crystal  space group  case  measured  theory  remark  result
VTe2  C2/m  -  -  r2SCAN+rVV10  -  G-modulus 20.5 GPa; modulus of elasticity in tension 52.0 GPa; Poisson's coefficient ν 0.27; D_calc 6.56 g/cm³; bulk modulus (K) 34.7 GPa; universal elastic anisotropy index 1.5
monoclinic rhodium diarsenide  No. 14  -  optical gap 1.15 eV (300 K, direct)  G0W0 with spin-orbit coupling  -  calculated Eg 0.71 eV
forsterite (Mg2SiO4)  Pnma  -  shear modulus 80 GPa (forsterite, 298 K, ultrasonic interferometry), Young's modulus 201 GPa (orthorhombic, polycrystal, 293 K, isotropic average from single-crystal data), Poisson's ratio 0.242 (296 K, quoted from Chung)  DFT-HSE06  -  isotropic modulus of rigidity 81.3 GPa; Young's modulus (isotropic average) 202 GPa; ν_iso 0.241; elastic tensor component C11 202 GPa; elastic tensor component C12 72.8 GPa; elastic tensor component C13 67.4 GPa
oP10-chromium tetraboride  -  600 K  -  DFT-r2SCAN  -  cubic anharmonicity of the forces at classical thermal amplitudes as a percentage of the harmonic term 18; percentage of the inverse lifetime of heat-carrying phonons due to four-phonon collisions 6; tunnelling contribution as a percentage of thermal conductivity 1
tetragonal Au5MgTe  No. 123  -  -  DFT-r2SCAN  -  5d-projected electron count per Au site in the occupied bands 9.7; occupied Au 5d band centre relative to EF -4.53 eV; 5s-projected electron count per Te site in the occupied bands 1.9; occupied Te 5s band centre relative to EF -11.55 eV; 5p-projected electron count per Te site in the occupied bands 4.4; occupied Te 5p band centre relative to EF -3.43 eV
orthorhombic Ge4HfTi  No. 38  -  -  PET-MAD-S 1.6 (machine-learned potential)  -  lowest zone-centre optic mode frequency (negative when imaginary) 91.37 1/cm
rhombohedral CdHgS4Zn2  No. 160  ε = -4.5% along [11-20], all other strain components zero  -  DFT-HSE06  -  lowest zone-centre optic mode frequency (negative when imaginary) 26.31 1/cm
monoclinic cesium hydroselenide  No. 11  -  CsSeH (Pm-3m): formation enthalpy -36.7 kcal/mol (298 K)  DFT-HSE06  -  formation energy from the elements -0.80 eV/atom
Al2Ga3NP4  -  (010)-oriented slab, about 8 Å thick, orientation given in the ordered crystal's axes, with antimony in place of the outermost phosphorus  -  DFT-HSE06  -  electron affinity 3.62 eV
Sr3Ga4  Immm  -  -  PET-OMAD-S (machine-learned potential)  -  cell volume per atom 27.9 Å³/atom
triclinic C16H48Ge4Al2P2  No. 2  -  -  HSE06+D3  doubtful  conduction-band effective mass 3.79 m_e
γ′-GaNi3(100) surface  -  2 Ni termination above NiGa and, on the other side, NiGa termination above 2 Ni  -  DFT-r2SCAN  -  mean surface energy γ 2.21 J m⁻²; mean surface stress (fxx + fyy)/2 (tension positive) 1.9 N/m
monoclinic BiHNb18Sb10Te31  No. 8  spin polarisation off  -  r2SCAN+rVV10  -  D_calc 8.10 g/cm³; cohesive energy per atom 4.27 eV/atom
monoclinic Ge3SiSn3  No. 8  neutral Ge-on-Si antisite (site 1 of 2), relative to the pure elements, supercell of 42 atoms  -  DFT (LDA)  doubtful: it includes the strain energy of another functional's geometry  ΔEf -0.25 eV
hexagonal GeLiSm  No. 189  conduction-band electrons  -  r2SCAN + spin-orbit coupling  The undoped crystal's own electrons and holes change the coefficient by 10 μV/K or more up to 10¹⁹ per cm³ at 300 K, up to 10²⁰ at 600 K and up to 10²⁰ at 900 K, and the second set's often at heavier doping and lower temperature too. Those values hang on the overlap, and on giving electrons and holes the same relaxation time. r2SCAN can close a real gap. In the DFT code and without spin-orbit coupling, HSE06 gives these bands no gap  thermoelectric power (TEP) at 600 K with doping of 1e+18 per cubic centimetre -47 μV/K; thermoelectric power (TEP) at 600 K with doping of 1e+19 per cubic centimetre -53 μV/K; thermoelectric power (TEP) at 600 K with doping of 1e+20 per cubic centimetre -76 μV/K; thermoelectric power (TEP) at 600 K with doping of 1e+21 per cubic centimetre -23 μV/K
monoclinic AlAs3CsH5O12  No. 9  -  -  DFT-r2SCAN  -  compression modulus 41 GPa
hexagonal Ca3Si4  No. 176  -  -  DFT-r2SCAN  -  G-modulus 44.2 GPa; modulus of elasticity in tension 107 GPa
SrO2(001)/Si(100) stack  -  -  -  r2SCAN+rVV10  -  W_sep 3.76 J m⁻²; shortest interatomic distance across the interface 1.58 Å; interface dipole -1.02 eV
rhombohedral Fe9HfSc2  No. 166  -  -  r2SCAN + spin-orbit coupling  -  magnetocrystalline anisotropy K -0.98 MJ/m³; MCA energy -0.12 meV per magnetic atom; spin-only saturation magnetization μ₀M_s 1.27 T
cubic B6Co21Ga2  No. 225  -  -  PBEsol+DMFT  -  highest long-lived on-site d-electron moment in the paramagnetic (PM) phase 0.634 Bohr magnetons; largest instantaneous d-electron local moment 1.612 Bohr magnetons; quasiparticle mass renormalization 1.774
monoclinic PbSe3  No. 11  -  -  r2SCAN+rVV10  -  formation energy from the elements -0.23 eV/atom
trigonal lithium fluoroborate  No. 152  -  -  DFT-r2SCAN  signs depend on the cell's orientation  piezoelectric modulus e11 0.08 C/m²; piezoelectric modulus e14 -0.07 C/m²
trigonal F2O6Sb2Zr  No. 164  -  -  vdW-DF-cx  -  conduction-band effective mass 0.42 m_e
tetragonal Cu3MnNi12  No. 123  -  -  DFT-r2SCAN  -  resistivity–mean free path product along the worst axis 11.1 ×10⁻¹⁶ Ω m²; spin polarization P of the electric current 47 %
triclinic C14H16O5  No. 2  -  -  r2SCAN+rVV10  -  2p-projected electron count per C site in the occupied bands 2.7; barycentre of the filled part of the C 2p band referenced to the valence band edge Ev -4.57 eV; 1s-projected electron count per H site in the occupied bands 0.6; barycentre of the filled part of the H 1s band referenced to the valence band edge Ev -5.04 eV; 2p-projected electron count per O site in the occupied bands 4.5; barycentre of the filled part of the O 2p band referenced to the valence band edge Ev -3.55 eV
Fe7PtN2  Fm-3m  -  -  DFT-r2SCAN  -  mean Bader charge on iron atoms 0.60 e; mean Bader charge on platinum atoms -1.16 e; mean Bader charge on nitrogen atoms -1.53 e
tetragonal Al5Rh4Ti  No. 123  -  -  DFT-r2SCAN  -  plasma energy 2.98 eV; Fermi-surface rms average of vF 4.36 ×10⁵ m/s; product of resistivity and mean free path 26.4 ×10⁻¹⁶ Ω m²; minimum plasma frequency 2.76 eV; largest principal value of ωp 3.09 eV; resistivity–mean free path product along the best axis 24.3 ×10⁻¹⁶ Ω m²
Cr3Ge  Pm-3n  (310) surface, no spin  -  DFT-PBEsol  -  surface energy 2.98 J m⁻²
rhombohedral LiSeSmTe  No. 160  1:1 superlattice  -  DFT-PBEsol  -  formation energy from the elements -1.37 eV/atom
cubic titanium(IV) sulfide  No. 227  -  -  DFT-PBEsol  -  Voigt–Reuss–Hill shear modulus 31.50 GPa; Hill Young's modulus EH 78.79 GPa; elastic tensor component C11 82.74 GPa; elastic tensor component C12 37.56 GPa; elastic tensor component C44 39.36 GPa; Hill-averaged Poisson ratio 0.251
CoCN2  P63/mmc  -  -  DFT-r2SCAN  -  lowest zone-centre optic mode frequency (negative when imaginary) 75.53 1/cm
Ba2ZnBi2  Ibam  La on Ba's site  -  DFT-HSE06  -  trap level Et − Ev (+/0) 0.53 eV; trap depth Ec − Et (+/0) 0.02 eV